Simulation summary

With DFT-LDA, we obtain for W$_{3}$Ta in Pm-3n a DOS near E$_{F}$ (about ±0.2 eV) of 0.686 states/eV per atom.
With r2SCAN meta-GGA, we obtain for ZnSn(SO$_{4}$)$_{2}$ in R-3 a B/G of 2.13, a longitudinal speed of sound of 5.11 km/s, a S-wave velocity V$_{S}$ of 2.75 km/s, an average speed of sound of 3.07 km/s, a θ$_{Debye}$ of 401 K and a κ$_{L}$,min of 1.1 W m-1 K-1.
With r2SCAN meta-GGA, we obtain for Sc$_{20}$O$_{19}$ in I4/m a formation energy per atom of -3.05 eV/atom.
Calculations on rocksalt lithium hydride with HSEsol yield a cell volume per atom of 7.8 Å³/atom. As measured, it has a volume of 8.45 Å³/atom (diffraction).
Calculations on Sc$_{6}$Ag$_{5}$Bi in Immm with r2SCAN meta-GGA yield a R(450 nm) of 40 %, a R(550 nm) of 40 %, a R(633 nm) of 43 % and a R(650 nm) of 43 %.
With r2SCAN+rVV10, we obtain for amorphous Hf53Zr47 oxide (remark: a learned potential made the glass) a mass density of 7.59 g/cm³.
With r2SCAN+rVV10 with HSE06 band edges, we obtain for monolayer WSSe (Se side down) contacted by zirconium silicon selenide (remark: this method failed a lab check: a barrier's change between two contacts, against spectra) an n-type Schottky barrier height of 1.624 eV and a p-type Schottky barrier height of 0.306 eV.
Calculations on BiInSeS$_{2}$ in P2$_{1}$/m with HSE06 hybrid DFT yield a theoretical smallest valence-to-conduction band separation at the same k-point of 1.93 eV, a theoretical fundamental gap including spin–orbit effects of 1.35 eV and a theoretical SOC-corrected minimum direct gap of 1.41 eV.
Calculations on CaMnF$_{6}$ in Fm-3m with PBEsol+U yield a magnetic moment per atom of 0.38 μB per atom.
Calculations on a (100)-oriented Ta$_{8}$Ni surface in I4/mmm (9.5 Å film) with r2SCAN meta-GGA yield a DOS near E$_{F}$ (about ±0.2 eV) of 0.997 states/eV per atom.
Calculations on Ho$_{Al}$ in Al$_{4}$SbAs$_{3}$ in P-43m (in the growth that favours it most) with r2SCAN+rVV10 with HSE06 band edges yield a formation energy at the VBM for charge state +1 of 2.42 eV, a formation energy at the VBM for charge state 0 of 2.04 eV and a formation energy at the VBM for charge state -1 of 3.91 eV.
With HSEsol, we obtain for Ag$_{7}$CuMg$_{16}$Ga$_{8}$Te$_{32}$ in I-42m a theoretical fundamental gap including spin–orbit effects of 1.85 eV, a ρ of 4.86 g/cm³ and an energy relative to competing phases of 15 meV per atom.